1. fluorite CdF2: DFT (LDA) (remark: without LO-TO splitting) highest Γ-point phonon frequency 318 cm⁻¹ [experiment: highest zone-centre phonon = 315 cm⁻¹ (300 K, Raman scattering)]
2. RhAl3 [P-6m2]: DFT (PBEsol) (remark: without LO-TO splitting) highest Γ-point phonon frequency 351 cm⁻¹
3. rock-salt SrO [Fm-3m]: DFT (r2SCAN) (remark: without LO-TO splitting) highest Γ-point phonon frequency 214 cm⁻¹ [experiment: highest zone-centre phonon = 227 cm⁻¹ (infrared dielectric response)]
4. La3AgGeS7 [#173]: DFT (r2SCAN) (remark: without LO-TO splitting) highest Γ-point phonon frequency 419 cm⁻¹